Mo2C [Pbcn] by revPBE -> average volume per atom 12.6 Å^3/atom
Mo3(P2O7)2 [P1] by r2SCAN+U -> average volume per atom 13.1 Å^3/atom
Cu5GaO3S [Pc] by r2SCAN+rVV10 -> average volume per atom 12.4 Å^3/atom
GaAlB3N5 [R3m] by DFT (PBEsol) -> average volume per atom 7.8 Å^3/atom
Mn2Co5SiB2 [P4/mbm] by r2SCAN meta-GGA -> average volume per atom 9.8 Å^3/atom
Li3NbO4 [Imm2] by WC -> average volume per atom 18.8 Å^3/atom [measured: Li3NbO4 (C2/m): volume = 9.39 Å³/atom (20 K, diffraction)]
SrZrPb2O7 [C2] by vdW-DF3-opt2 -> average volume per atom 14.1 Å^3/atom
2H-SiC, -4.5% [0001] uniaxial strain by DFT (PBEsol) -> average volume per atom 10.0 Å^3/atom [measured: unstrained SiC (P63mc): volume = 10.34 Å³/atom (diffraction)]
ZnNiTe [R3m] by r2SCAN+rVV10 -> average volume per atom 19.2 Å^3/atom
SiH4 [I-43m] by DFT-LDA -> average volume per atom 10.6 Å^3/atom
Ga2AlPN2 [Imm2] by DFT (PBEsol) -> average volume per atom 13.7 Å^3/atom
chalcopyrite MgSiAs2 [I-42d], +1.5% biaxial strain in the (001) plane by HSE06 hybrid DFT -> average volume per atom 23.6 Å^3/atom
Cs2Te3 [Cmc2_1] by r2SCAN+rVV10 -> average volume per atom 44.6 Å^3/atom
YSc2MgC [P4/mmm] by r2SCAN meta-GGA -> average volume per atom 21.3 Å^3/atom
Cr2Se3S [P3m1] by r2SCAN+rVV10 -> average volume per atom 19.5 Å^3/atom
La2O [P4/mmm] by r2SCAN+rVV10 -> average volume per atom 22.7 Å^3/atom
WC-type ZrSe by r2SCAN meta-GGA -> average volume per atom 20.1 Å^3/atom
AcCuTeO6 [P312] by r2SCAN meta-GGA -> average volume per atom 13.9 Å^3/atom
Ta4Nb3 [P6/mmm] by r2SCAN meta-GGA -> average volume per atom 18.4 Å^3/atom
CTe2 [P42/mnm] by DFT-LDA -> average volume per atom 31.1 Å^3/atom
Tl2Te5 [C2/m] by PET-MAD-S 1.6 (machine-learned potential) -> average volume per atom 36.0 Å^3/atom
Cs2PdI3Br [Amm2] by r2SCAN+rVV10 -> average volume per atom 46.5 Å^3/atom
orthorhombic Cu4SnS4 by r2SCAN meta-GGA -> average volume per atom 18.3 Å^3/atom [measured: Cu4SnS4 (P21/c): volume = 18.66 Å³/atom (170 K, diffraction)]
MoWTiHf2N5 [Imm2] by MACE-MPA-0 (machine-learned potential) -> average volume per atom 10.9 Å^3/atom